Calculations on CsNa₂Cl₃ in Immm, #71 with r2SCAN+rVV10 shifted to the HSE06 gap yield a n_a(589 nm) of 1.60, a refractive index along the b axis at 589 nm of 1.59 and a n (E ∥ c, λ = 589 nm) of 1.59.
Calculations on KTlAgCl₃ in P2₁/m, #11 with r2SCAN with spin–orbit coupling yield a magnitude of the valence-band spin splitting of 0.00 meV, a valence-band spin-splitting strength α_v of 0.00 eV Å, a spin-splitting energy ΔE (CB) of 0.00 meV and a conduction-band spin-splitting constant α of 0.00 eV Å.
Calculations on LaBr2Cl in P21/m with r2SCAN+rVV10 yield an occupied Cl 3p band centre relative to the VBM of -2.22 eV.
Calculations on Mg2ZnSnSe4 in Pmm2 with WC yield a ΔE_f of -0.84 eV atom⁻¹.
Calculations on Ca₂PaScP₄ in P2/m, #10 with r²SCAN yield a ΔE_f of -1.51 eV atom⁻¹.
Calculations on Sr7LaTi2V6O24 in R-3m (double counting: following, bands: r2scan, kelvin: 600) with r2SCAN+DMFT at 600 K yield a proportion of states on the magnetic ions at the poorer edge of the DMFT band gap, defined as 0 if the gap is absent or set by a broad band of 0.00 %.
Calculations on TiMn₂Se₆ in P-3m1, #164 (at 4 GPa) with PBEsol+DMFT yield a max. long-lived d moment (PM state) of 2.958 μB and a max. instantaneous d moment of 3.232 μB.
Experiment gives MgCr2O4 (Fd-3m) a band gap of 3.47 eV (nanostructure, UV-vis absorbance). Calculations on CaTi2O4-type MgCr₂O₄ with r2SCAN0 yield a calculated bandgap energy of 5.49 eV.
Calculations on La5TaN6 in C2/m with r²SCAN yield a main component V_zz of the EFG tensor at Ta of 9.47 ×10²¹ V/m², an EFG asymmetry (Ta) of 0.04, a magnitude of the Ta quadrupole coupling constant of 726 MHz and a frequency of the uppermost Ta NQR line of 156 MHz.
Calculations on In2Ti2O7 in C2/m with BLYP (remark: doubtful: it includes the strain energy of another functional's geometry) yield a ΔE_f of -2.44 eV atom⁻¹.
Calculations on the (111) surface of Hf6Zr2N in Fm-3m (15.4 Å film) with GGA-PBEsol yield an electron work function of 4.52 eV.
Calculations on Ba₃Ni₂O₆ in I4/mmm, #139 (-2.4% biaxial strain in the (100) plane, other dimensions held) with GGA-PBEsol yield a magnetization M of 0.14 μB per atom.
Calculations on C₂₀H₁₈Br₄Cl₂I₂N₂O₂ in P-1, #2 with r2SCAN+rVV10 yield an energy above the convex hull of 277 meV/atom, an E_coh of 4.56 eV atom⁻¹, a calculated density of 2.46 g/cm³ and a formation enthalpy with spin-orbit coupling of -0.094 eV atom⁻¹.
With r2SCAN+rVV10, we obtain for LaHICl in P63mc an rms thermal displacement of Cl atoms parallel to c at 298 K of 0.123 Å and a Cl RMS displacement ⊥ c at 298 K of 0.123 Å.
With r2SCAN+rVV10, we obtain for a sheet of NiO2 in P63mc (4 layers) a cleavage energy E_cl of 0.41 J/m^2.
Calculations on Ca₂ZnNBi in P2₁/m, #11 with r²SCAN yield a compression modulus of 52 GPa.
Calculations on ScZrAu₂Zn₂ in P-3m1, #164 with r²SCAN yield a plasma energy of 4.67 eV, a Fermi-surface rms average of v_F of 5.23 ×10⁵ m/s, a ρλ of 12.7 ×10⁻¹⁶ Ω m², a minimum plasma energy ħω_p of 4.16 eV, an ω_p,max of 5.56 eV and a product of bulk resistivity and mean free path (ρ_0λ) along the optimal axis of 8.91 ×10⁻¹⁶ Ω m².
With LDA, we obtain for Al3GaPAs3 in Cm (remark: doubtful: it includes the strain energy of another functional's geometry) a ΔE_f of -0.47 eV atom⁻¹.
Calculations on ordered GeSe₀.₂S₀.₈ in C2/m, #12 with r2SCAN with spin–orbit coupling (remark: The undoped crystal's own electrons and holes change the coefficient by 10 μV/K or more up to 10¹⁸ per cm³ at 300 K, up to 10¹⁹ at 600 K and up to 10¹⁹ at 900 K, and the second set's often at heavier doping and lower temperature too. Those values hang on the gap, and on giving electrons and holes the same relaxation time. r2SCAN usually makes a gap too narrow. HSE06 gives these bands a gap of 0.14 eV) yield an intrinsic carrier density at 300 K of 1.5e+18 per cm³, an intrinsic carrier density at 600 K of 6.9e+18 per cm³ and an intrinsic carrier density at 900 K of 1.8e+19 per cm³.
Calculations on K₂Pt(NO₂)₄Cl₂ in P2₁/c, #14 with r²SCAN yield a main component V_zz of the EFG tensor at K of -0.98 ×10²¹ V/m², an EFG asymmetry (K) of 0.78, a magnitude of the K quadrupole coupling constant of 1.42 MHz, a frequency of the uppermost K NQR line of 0.781 MHz, a main component V_zz of the EFG tensor at Cl of 27.8 ×10²¹ V/m² and an EFG asymmetry (Cl) of 0.06.
Calculations on Ca₄NBiTe in Cmcm, #63 with GGA-PBEsol yield a cell volume per atom of 25.8 Å³/atom.
With r2SCAN+U, we obtain for La₂CoGaO₆ in R-3, #148 an average Bader charge of La of 2.15 e, an average Bader charge of Co of 1.52 e, an average Bader charge of Ga of 2.01 e and an average Bader charge of O of -1.31 e.
Calculations on MnGa4 in Im-3m (at 2 GPa) with HSE yield a magnetization M of 0.00 μB per atom.
Calculations on the trigonal SiO₂(01-11)/La₂SiO₅(100) interface, coincidence cell 3 with r2SCAN+rVV10 yield a minimum interfacial distance of 1.62 Å.
With r2SCAN+U, we obtain for Ac₂MnIrO₈ in P-1, #2 an electron effective mass for density of states calculations of 3.9 mₑ, a N_c at 300 K of 1.9e+20 per cm³, a splitting between the lowest CB and the next like-spin CB of 0.23 eV, a m_h* of 2.2 mₑ, a m*_DOS,h of 6.1 mₑ and an effective valence band density of states (300 K) of 3.8e+20 per cm³.
With MACE-MPA-0 (machine-learned potential), we obtain for Mg5CuNi2O8 in P4/mmm a minimum optical phonon frequency ω_min at the Γ point (imaginary modes negative) of 135.1 1/cm.
With r²SCAN, we obtain for ScRh₆SiAs₃ in P-6m2, #187 a (ρλ)_max (worst transport axis) of 20.8 ×10⁻¹⁶ Ω m².
Calculations on GdCoAl4 in Pmma with r²SCAN yield an elastic shear modulus of 77 GPa and a modulus of elasticity in tension of 185 GPa.
With r2SCAN+rVV10, we obtain for NH₄PO₃ in P2₁2₁2₁, #19 an average electron effective mass of 0.51 mₑ.
Calculations on HfTaVO₆ in P4₂nm, #102 with r2SCAN+U and HSE06 yield a max. polar LO freq. of 812 1/cm.
Calculations on Sc₂TiRu₃Si₃ (0 1 0) in Amm2, #38 (5.8 Å film) with r²SCAN yield an electron work function of 3.86 eV.
When Fe3Al2Si3O12 (almandine (garnet), Ia-3d) is measured, the transverse speed of sound is 4.68 km/s. When Fe3Al2Si3O12 (almandine, Ia-3d) is measured, the longitudinal speed of sound is 8510 m/s (298 K, average over crystal directions). With r2SCAN+U, we obtain for Fe₃Al₂Si₃O₁₂ in Cc, #9 a B/G of 1.86, a speed of sound (longitudinal) of 8.46 km s⁻¹, a transverse sound velocity of 4.73 km s⁻¹, an average sound speed v_avg of 5.27 km s⁻¹, a T_Debye of 738 K and a κ_min of 2.2 W m-1 K-1.